Computed values

Formula; Space group; Case; Theory; Remark; Result; lab value
NaBa3NbO6; R-3c, No. 167; neutral Nb vacancy, 44-atom supercell; r²SCAN+D3(BJ)-ATM; -; "computed maximum bandgap in the neighbourhood of the Fermi energy 2.633 eV; computed energy gap between occupied and unoccupied states 0.631 eV"; -
LiTaN2; R-3m, No. 166; temperature: 300, carriers: holes, doping: 19; AMSET in r²SCAN with spin-orbit coupling; -; Seebeck coefficient calculated with AMSET at 300 K and a hole concentration of 10¹⁹ cm⁻³ 406 μV/K; -
CaGa2Se4 (calcium selenogallate); I422, No. 97; Ga antisite on the Ca site, at the allowed chemical potentials that minimize its formation energy; r²SCAN+rVV10 with HSE06 band edges; -; "ΔE_f(q = +1) with the Fermi energy at the VBM 0.58 eV; ΔE_f(q = 0) with the Fermi energy at the VBM 1.43 eV; ΔE_f(q = -1) with the Fermi energy at the VBM 2.38 eV; ΔE_f(q = -2) with the Fermi energy at the VBM 5.75 eV"; -
NdB3O6 (neodymium metaborate); C2/c, No. 15; C-for-O substitution, Wyck. 8f, x/a = 0.1, y/b = 0.31, z/c = 0.99; r²SCAN with HSE06 band edges; further charges may be stable; full width at half maximum of the emission band at 300 K for hole capture at charge -2 0.83 eV; -
ErSb(100) [Fm-3m]/Ge(110) [Fd-3m], fit 2; -; -; r²SCAN+rVV10; this method failed a lab check: work of separation; work of separation 1.09 J m-2; -
CsOH; Cmc21; -; B3LYP; -; mean atomic volume 30.5 Å^3/atom; -
CS14; R-3m, No. 166; P = 3 GPa; SevenNet-0+D3(BJ) (machine-learned potential); -; wavenumber of the lowest-lying optical phonon at the Brillouin zone centre (negative if imaginary) 40.96 cm-1; -
Mo2AlC MAX phase; -; -; r2SCAN; -; magnetization M 0.00 μ_B/atom; -
Ti4Ta3Hg2B12; R-3m, No. 166; -; r2SCAN; -; mean atomic volume 10.3 Å^3/atom; -
tetragonal dimanganese antimonide; P4/nmm, No. 129; -; Meep, on r²SCAN; -; "wire-grid PER at 365 nm 27.6 dB; wire grid polarizer transmission (365 nm) 66 %"; -
Ir2Si/InAlAs2(001); -; -; r²SCAN with HSE06 band edges; this method failed its lab check; "E_c − E_F at the interface 0.54 eV; E_F − E_v at the interface 0.82 eV"; -
Sc5GeSe5; C2/m, No. 12; -; r2SCAN; -; "crystallographic density D_x 4.73 g/cc; formation energy ΔE_cp relative to the most competing phases -18 meV atom⁻¹; E_coh per atom 5.12 eV per atom; electronic DOS g(E_F) 0.23 per eV per atom"; -
antifluorite magnesium germanide; -; -; r²SCAN+D3; -; "isotropic modulus of rigidity 51.7 GPa; effective isotropic Young modulus Y 120 GPa; polycrystalline Poisson's ratio ν 0.157; elastic tensor component C11 128 GPa; elastic tensor component C12 23.0 GPa; elastic tensor component C13 23.0 GPa"; shear modulus = 46.8 GPa (Voigt average from measured stiffnesses), C11 = 118 GPa (single crystal, 298 K, adiabatic), C12 = 23 GPa (sound velocities)
CoB (cobalt monoboride); P6_3/mmc, No. 194; -; r2SCAN; -; compression modulus 301 GPa; -
LaPS4; I4_1/acd, No. 142; for T = 300 K; r²SCAN+rVV10; -; "frequency ω at which the normalized cumulative κ_L of 100 nm grains reaches 50% 37 cm-1; frequency ω at which the normalized cumulative κ_L of 100 nm grains reaches 90% 82 cm-1"; -
C14H20MnN2O10; P-1, No. 2; -; r²SCAN+rVV10; -; "m_e* (DOS) 2.9 m_e; N_C (300 K) 1.3e+20 cm^-3; energy separation to the next conduction band of the same spin 0.02 eV; opposite-spin CB edge relative to the overall CB minimum 0.05 eV; effective hole mass 16 m_e; m*_DOS,h 7.9 m_e"; -
TeO3 (tellurium trioxide); C2/m, No. 12; two-dimensional crystal, 2 layers thick; N12-SX; -; average electron effective mass 0.45 m_e; -
Tl2HgGeTe4; I-42m, No. 121; -; r²SCAN+rVV10; -; "distance to the convex hull 0.0 meV atom⁻¹; E_coh per atom 2.68 eV per atom; crystallographic density D_x 7.84 g/cc; formation energy E_f calculated with spin–orbit coupling (SOC) -0.210 eV per atom"; -
Sr2CdZn4Sn3; P-4m2, No. 115; -; r2SCAN; -; ΔE_f -0.40 eV per atom; -
(010)-oriented Ti3MoCo2Si3 surface; Amm2, No. 38; 16.1 Å slab; SevenNet-l3i5 (machine-learned potential); -; surface energy per unit area 2.23 J m-2; -
In2BiSb; P2/m, No. 10; -; r²SCAN+rVV10; -; mean atomic volume 36.6 Å^3/atom; -
Sr3Cu2Al9; Immm, No. 71; -; r2SCAN; -; "Im ε_inter at ħω = 0.5 eV 47; Im ε_inter at ħω = 0.75 eV 45; Im ε_inter at ħω = 1 eV 42; Im ε_inter at ħω = 1.25 eV 31; Im ε_inter at ħω = 1.5 eV 22; Im ε_inter at ħω = 2 eV 23"; -
Cu5Au6Zn; P2/m, No. 10; -; r2SCAN; -; mean atomic volume 14.7 Å^3/atom; -
Rh7Pt3; C2/m; -; r2SCAN; -; "real part ε_1 of the complex permittivity for 633 nm light -34; imaginary part of the dielectric function at 633 nm 29"; -
WMo2VTe8; P1; -; rVV10; doubtful: it relaxed to a cell whose proportions differ from the given one's by over 8%; "density of states within about 0.4 eV of the Fermi energy 0.411 states/eV per atom; spin polarization ratio near the Fermi energy -11.46 %; largest on-site spin moment 0.719 μB"; -
LaTaO4 (lanthanum tantalate); Cmc2_1, No. 36; Gd-for-La substitution, substitution level 1/4; HSE06; -; "computed maximum bandgap in the neighbourhood of the Fermi energy 4.961 eV; computed energy gap between occupied and unoccupied states 4.961 eV; net magnetic moment of the simulation cell (spin only) 7 μB; largest on-site spin moment 6.926 μB"; -
Ru(10-11) [P6_3/mmc]/SrO(100) [Fm-3m]; -; -; r²SCAN+rVV10; this method failed a lab check: work of separation; work of separation 1.06 J m-2; -
CuGa5Te8; P-42m, No. 111; for T = 600 K; r²SCAN+rVV10; -; "lattice thermal conductivity along the a axis 2.4 W/mK; b-axis lattice thermal conductivity 2.4 W/mK; κ_L along c 1.9 W/mK"; -
SrLa2ZrO6; R3, No. 146; -; r2SCAN; -; "powder SHG coefficient 1.29 pm/V; maximum second-order NLO coefficient d for co-polarized fundamental and SH waves 1.95 pm/V; Miller's rule coefficient Δ 0.044 pm/V"; -
Li3SrCuS3; R3m, No. 160; -; r2SCAN; -; "modulus of rigidity (G) 38 GPa; Young modulus 92 GPa"; -
(112)-oriented Ca2Au5Zn5 surface; Pmmm, No. 47; -; r2SCAN; -; surface energy per unit area 1.01 J m-2; -
Bi2Mn2O3S2; I4/mmm; -; r²SCAN+rVV10; -; magnetization M 0.00 μ_B/atom; -